Calculated properties

Compound & Symmetry & System & Theory & Remark & Result & experimental value \\
\hline
Y8Sb3PTe4 & R-3m & - & r²SCAN+rVV10 & - & imaginary part of the dielectric constant due to interband transitions at 3 eV 7.0; imaginary part of the dielectric constant due to interband transitions at 5 eV 9.6 & - \\
CsSbCl6 & R-3 & +2.4% biaxial strain in the (0001) plane, other dimensions held & r²SCAN+D3(BJ)-ATM & - & min. optical phonon freq. at Γ (imag. as negative) 37.68 cm^-1; average high-frequency dielectric constant 2.861; isotropically averaged refractive index n(λ → ∞) 1.692; optical birefringence (extraordinary minus ordinary) 0.031 & - \\
monoclinic double perovskite Sr₂InNbO₆ & - & Ti(Nb) center & r²SCAN with HSE06 band edges & further charges may be stable & no. of unpaired electrons for defect charge +1 0.00; no. of unpaired electrons for defect charge 0 1; no. of unpaired electrons for defect charge -1 0.00 & - \\
Mg₈ZnN₆ & Fmmm & - & r²SCAN & - & modulus of rigidity 28 GPa; Young's modulus E 77 GPa & - \\
Cs₂AgCrBr₆ & Fm-3m & - & HSE & - & magnitude of the largest Cr magnetic moment within atomic spheres 2.98 μB & - \\
Sr2Au4GaAl3 & P-4m2 & - & r²SCAN & - & modulus of rigidity 27.9 GPa; Young's modulus E 75.0 GPa; Poisson's ratio 0.35; density 8.70 g cm⁻³; bulk modulus 80.8 GPa; universal anisotropy 0.59 & - \\
Rb₂AuBi & Cmcm & - & r²SCAN+rVV10 & - & magnetic moment per atom 0.00 Bohr magnetons per atom & - \\
Pd12ZnBi3 & P4/mmm & - & r²SCAN & - & bismuth 6p occupation number per atom 2.9; barycentre of the filled part of the Bi 6p band referenced to the Fermi energy -4.78 eV & - \\
ordered Hf₀.₈₇₅Ti₀.₁₂₅O₂ & P1 & - & r²SCAN & signs depend on the cell's orientation & SHG coefficient d12 -5.09 pm/V; SHG coefficient d23 -4.17 pm/V; SHG coefficient d13 3.15 pm/V; SHG coefficient d16 2.93 pm/V; SHG coefficient d11 -2.16 pm/V; SHG coefficient d22 -1.21 pm/V & - \\
NbCoSn half-Heusler & - & - & Boltzmann equation in r²SCAN & - & ratio of coherence conductivity κc to total lattice thermal conductivity κL at 300 K (BTE with the r2SCAN functional) 0.53 %; max-to-min anisotropy ratio of the phonon thermal conductivity at 300 K from r²SCAN BTE calculations 1.00; r2SCAN BTE phonon thermal conductivity κph in the direction of poorest heat conduction at 300 K 22.62 W m-1 K-1; average frequency-normalised phonon linewidth at 300 K (Boltzmann transport, r2SCAN) 0.57 %; average κL (r2SCAN, 300 K) 22.62 W m-1 K-1 & thermal conductivity 9.8 W/(m K) (polycrystal, 323 K, less the electrons' part, laser flash) \\
Ho₆Co₂Al & Immm & - & r²SCAN & - & bulk modulus K 57 GPa & - \\
BaCo₂S₃ & Cmcm & - & PBEsol+DMFT & - & largest local d moment surviving at long times in the paramagnet 0.988 μB; maximum instantaneous local moment of a d shell 1.732 μB & - \\
Mn₂Ti₃Sn(PO₄)₆ & R3 & - & HSE & - & calculated direct band gap 1.62 eV; density 3.44 g cm⁻³; energy relative to competing phases 21 meV/atom & - \\
MgHf₄N₅ & I4/m & - & r²SCAN & - & fraction of daylight transmitted by a 10-nm-thick film 61 %; hyperbolic window width 0.00 eV; mean imaginary dielectric constant ε₂ due to interband transitions at wavelengths of 800 to 2500 nm 11 & - \\
ordered In₀.₂₅Ga₀.₅Al₀.₂₅ & P4/mmm & - & r²SCAN & - & near-Fermi-level density of states (DOS, window half-width ≈ 0.2 eV) 0.411 states/eV per atom & - \\
B₆C & R-3m & - & PET-OMat-S (machine-learned potential) & - & volume per atom 7.8 Å³ per atom & B6C (Cmcm): volume 8.21 Å³/atom (diffraction) \\
Mg₂MnNbN₄ & P2/m & - & r²SCAN & - & on-site magnetic moment m_Mn 3.17 μB; on-site magnetic moment m_Nb 0.05 μB & - \\
CsZnInP2 & C2/m & - & LDA & - & hole conductivity effective mass (directional harmonic mean) 0.672 m₀ & - \\
ZnBe₃Se₄ & P-43m & Bi(Se) center & r²SCAN, against HSE06's band edges & - & position of the defect's donor level below E_CBM 2.65 eV; acceptor level above the VBM 1.84 eV; deepest defect transition level, from the nearer of the VBM and CBM 1.72 eV & - \\
GaSb (gallium antimonide) & - & - & HSE06, corrected for spin-orbit coupling & - & calculated direct band gap 0.50 eV & band gap 0.72 eV (zinc blende, 300 K, optical absorption) \\
PdTeO₄ & P2₁/c & - & HSE & - & calculated direct band gap 1.21 eV & - \\
Ta₂Mo₃O₁₄ & Pmn2₁ & - & a learned potential, harmonic, on a structure that the potential relaxed and DFT didn't & - & lowest Γ-point optical phonon frequency from a machine-learned potential (negative if imaginary) 24 cm^-1; maximum phonon frequency at Γ from a machine-learned interatomic potential (no NAC) 996 cm^-1; phonon ω_min over cell-doubling q (ML potential, < 0 if imaginary) -68 cm^-1; most negative phonon frequency (MLIP, 0 if no imaginary modes) -68 cm^-1; highest phonon wavenumber calculated with a machine-learning force field 1054 cm^-1 & - \\
Cd2Zn2TeSe3 & C2 & - & r²SCAN+rVV10 & - & shortest Zn–Se distance 2.45 Å; shortest Zn–Te distance 2.61 Å; shortest Cd–Se distance 2.64 Å & - \\
Ag₃SbO₄ & P4₁22 & - & r²SCAN shifted to the HSE06 gap & - & calculated absorption onset relative to the band gap 0.51 eV; photon energy hν at the 10 per micron onset of direct absorption 2.75 eV; direct absorption coefficient at 589 nm 4.7 per μm; ideal solar conversion efficiency of a 0.5 micron thick PV cell without phonon-assisted absorption 18.3 % & - \\
MgPd12Pt3 & P4/mmm & - & r²SCAN & - & density of states at the Fermi level with spin-orbit coupling 1.41 per eV per atom & - \\
2H-tungsten diselenide & P6₃/mmc & [11-20]–[1-100] shear strain: +3.6% & r²SCAN+D3(BJ) & - & min. optical phonon freq. at Γ (imag. as negative) 21.79 cm^-1 & - \\
YWB3 & P21/m & - & r²SCAN & - & yttrium 4d occupation number per atom 2.1; barycentre of the filled part of the Y 4d band referenced to the Fermi energy -3.08 eV; tungsten 5d occupation number per atom 4.8; barycentre of the filled part of the W 5d band referenced to the Fermi energy -3.64 eV; boron 2p occupation number per atom 2.5; barycentre of the filled part of the B 2p band referenced to the Fermi energy -5.00 eV & - \\
ZrTe₅ (zirconium pentatelluride) & Cmcm & - & r²SCAN with spin–orbit coupling & The undoped crystal's own electrons and holes change the coefficient by 10 μV/K or more up to 10¹⁹ per cm³ at 300 K, up to 10²⁰ at 600 K and up to 10²⁰ at 900 K, and the second set's often at heavier doping and lower temperature too. Those values, of which some even have their sign reversed, hang on the gap, and on giving electrons and holes the same relaxation time. r2SCAN usually makes a gap too narrow. HSE06 gives these bands a gap of 0.07 eV & c-axis electrical conductivity per relaxation time σ/τ of the undoped material at 300 K 1.6 ×10¹⁸ per Ω m s; c-axis electrical conductivity per relaxation time σ/τ of the undoped material at 600 K 8.2 ×10¹⁸ per Ω m s; c-axis electrical conductivity per relaxation time σ/τ of the undoped material at 900 K 20 ×10¹⁸ per Ω m s & - \\
TaAu & Cmme & - & HSE & - & min. optical phonon freq. at Γ (imag. as negative) 39.06 cm^-1 & - \\
ordered ScPdGa₁.₅Al₀.₅ & Cm & - & r²SCAN & - & imaginary part of the dielectric constant due to interband transitions at 3 eV 12; imaginary part of the dielectric constant due to interband transitions at 5 eV 9.0 & - \\
Cr₂TiO₅ & Cmcm & T = 300 K & r²SCAN+U & - & frequency below which phonons contribute 50% of κL in 100 nm grains 138 cm^-1; frequency below which phonons contribute 90% of κL in 100 nm grains 323 cm^-1 & - \\
Ca₇Pd₂Ag₂ & Imm2 & - & r²SCAN & - & free-carrier plasma frequency 3.22 eV; rms Fermi velocity ⟨v_F²⟩^(1/2) 4.91 ×10⁵ m/s; ρ0λ product 24.7 ×10⁻¹⁶ Ω m²; minimum plasma energy ħω_p 3.11 eV; maximum plasma frequency 3.41 eV; product of resistivity and electron mean free path along the most favourable axis 23.1 ×10⁻¹⁶ Ω m² & - \\